First-principles data

crystal	symmetry	system	experiment	theory	remark	result
MgMn5O8	I-4m2	-	-	Boltzmann equation in the hybrid HSE06	without scattering by spins	κL anisotropy (max/min) at 300 K from the HSE06 phonon BTE 1.83; lowest directional lattice thermal conductivity at 300 K from the Boltzmann transport equation with HSE06 8.83 W/(m·K); HSE06 lattice thermal conductivity κ_lat at 300 K, averaged over x, y and z 13.72 W/(m·K)
Ac2FeSbO7	Imma	-	-	r²SCAN+U	-	formation enthalpy -2.7 eV atom⁻¹
hexagonal Pd2Ge	-	dilute solid solution of gallium	-	DFT (r2SCAN)	it replaces Ge; with a chemical potential of -1.15 eV for the replaced atom	E_sol relative to the pure solute element -1.48 eV
Mn2NiPd6	Fmmm	-	-	DFT (r2SCAN)	-	total magnetic moment per atom 0.0 μB per atom
PtCrSe4	C2/m	-	-	r²SCAN+rVV10	-	average QTAIM atomic volume of Pt 17.6 Å³; average QTAIM atomic volume of Cr 10.5 Å³; average QTAIM atomic volume of Se 23.9 Å³
Mn5Co2	R-3m	-	-	DFT (r2SCAN)	-	mass density 7.31 g/cc
Lu2Au2Sn	P4/mbm	-	-	DFT (r2SCAN)	-	formation enthalpy -0.9 eV atom⁻¹
Hf3GeN	Cmcm	-	-	DFT (r2SCAN)	-	energy width of the hyperbolic regime 0.00 eV; chroma C* 4; L* 74; a* value 0.00; b* color value (+ yellow, − blue) 4; smallest eigenvalue of the plasma frequency tensor 2.51 eV
Tl3V2F7	I4/mmm	-	-	r²SCAN+U shifted to the HSE06 gap	-	n⊥c (λ = 589 nm) 1.92; n (E ∥ c, λ = 589 nm) 1.96
La2Pd4GaAs3	P-4m2	-	-	DFT (r2SCAN)	-	Ga 4s electron count per atom (filled states) 1.3; centroid of the occupied Ga 4s PDOS (EF = 0) -6.43 eV; Ga 4p electron count per atom (filled states) 2.0; centroid of the occupied Ga 4p PDOS (EF = 0) -3.09 eV; As 4s electron count per atom (filled states) 1.6; centroid of the occupied As 4s PDOS (EF = 0) -11.60 eV
PdTeSe	P3m1	-	-	r²SCAN+rVV10	-	Pd 4d electron count per atom (filled states) 9.0; centroid of the occupied Pd 4d PDOS (EF = 0) -3.87 eV; Te 5s electron count per atom (filled states) 1.9; centroid of the occupied Te 5s PDOS (EF = 0) -11.74 eV; Te 5p electron count per atom (filled states) 3.9; centroid of the occupied Te 5p PDOS (EF = 0) -3.66 eV
IrZnSn4	C2/m	-	-	DFT (r2SCAN)	-	real part ε1 of the complex permittivity for 633 nm light 3.0; absorptive part ε2 of the complex permittivity for 633 nm light 32
Ti2NbO6	P4_2/mnm	-	-	DFT (r2SCAN)	-	mass density 4.81 g/cc; decomposition energy ΔEd (compound minus competing phases) 11 meV/atom; cohesive energy per atom 6.79 eV atom⁻¹; Fermi-level density of states 0.33 per eV per atom
BaSrCoWO6	R3m	-	-	hybrid DFT (HSE06)	-	theoretical minimum direct energy gap 3.46 eV; theoretical electronic band gap Eg with SOC included 3.17 eV
La2MgMoO6	P-1	-	-	r²SCAN+U	-	elastic shear modulus 65.5 GPa; E 172 GPa; Poisson's ratio 0.31; mass density 6.47 g/cc; bulk modulus 149 GPa; elastic anisotropy index Aᵁ 0.56
sanguite (potassium copper trichloride)	P2_1/c	at 300 K	-	r²SCAN+rVV10	-	phonon frequency below which 50% of the heat is carried 30 1/cm; phonon frequency below which 90% of the heat is carried 125 1/cm
Ba2BiInS5	Cmc2_1	-	volume 27.36 Å³/atom (293 K, diffraction)	optB86b-vdW	-	volume per atom 27 A^3/atom
Bi2S3O12	C2/c	-	-	GW (G₀W₀@r²SCAN)	-	theoretical widest DOS gap near the Fermi level EF 6.673 eV; theoretical highest occupied to lowest unoccupied eigenvalue gap 6.673 eV
Cd5STe3Se	P1	-	-	DFT-PBEsol	-	formation enthalpy -0.5 eV atom⁻¹
Ca2CrN3	C2/c	-	-	DFT (r2SCAN)	-	total magnetic moment per atom 0.0 μB per atom
Au6Ga2Sn	C2/m	-	-	DFT (r2SCAN)	-	Au 5d electron count per atom (filled states) 9.7; centroid of the occupied Au 5d PDOS (EF = 0) -4.74 eV; Ga 4s electron count per atom (filled states) 1.4; centroid of the occupied Ga 4s PDOS (EF = 0) -6.73 eV; Ga 4p electron count per atom (filled states) 2.3; centroid of the occupied Ga 4p PDOS (EF = 0) -4.03 eV
Bi2Si3O9	P6_3/m	at 6 GPa	-	DFT (r2SCAN)	-	hole eff. mass (directional harmonic avg.) 1.389 m₀
Sr2YPSe6	Cmc2_1	-	-	DFT (r2SCAN)	-	theoretical band gap 1.7 eV
Y5Au	C2/m	-	-	DFT (r2SCAN)	-	B0 46 GPa
CuAsS2	Pnma	-	-	PET-MAD-S 1.6 (machine-learned potential)	without LO-TO splitting	highest Γ-point phonon frequency 375 1/cm
ScCoPdIn	F-43m	-	-	hybrid DFT (HSE06)	-	DOS within ~0.2 eV of EF 0.318 states/eV per atom; spin polarization around the Fermi energy 17.14 %; G_Hill 57.22 GPa; polycrystalline Young's modulus (Hill) 146.6 GPa; maximum local spin moment 1.844 Bohr magnetons; νH 0.281
C11H8N3NiS4	P-1	-	-	hybrid DFT (HSE06)	-	magnitude of the largest Ni magnetic moment within atomic spheres 0.34 Bohr magnetons
SrGaTeO6	P-31c	-	-	DFT (r2SCAN)	-	product of resistivity and electron mean free path along the least favourable axis 65.9 ×10⁻¹⁶ Ω m²; spin polarization P of the electric current -100 %
CsAcSeS	P2/m	-	-	HISS	-	theoretical band gap 3.6 eV
Tl4Y3US8	R-3m	-	-	r²SCAN+rVV10	-	closest Y–S contact distance 2.75 angstrom; closest U–S contact distance 2.79 angstrom; closest Tl–S contact distance 3.20 angstrom
silicon	P2_1/m	-	Si (diamond cubic, Fd-3m): highest zone-centre phonon 520 cm⁻¹ (single crystal, micro-Raman)	DFT (r2SCAN)	without LO-TO splitting	highest Γ-point phonon frequency 526 1/cm
SrZrBi2	R-3m	-	-	r²SCAN+rVV10	-	absorptive part ε2 of the interband dielectric function averaged from 800 to 2500 nm 19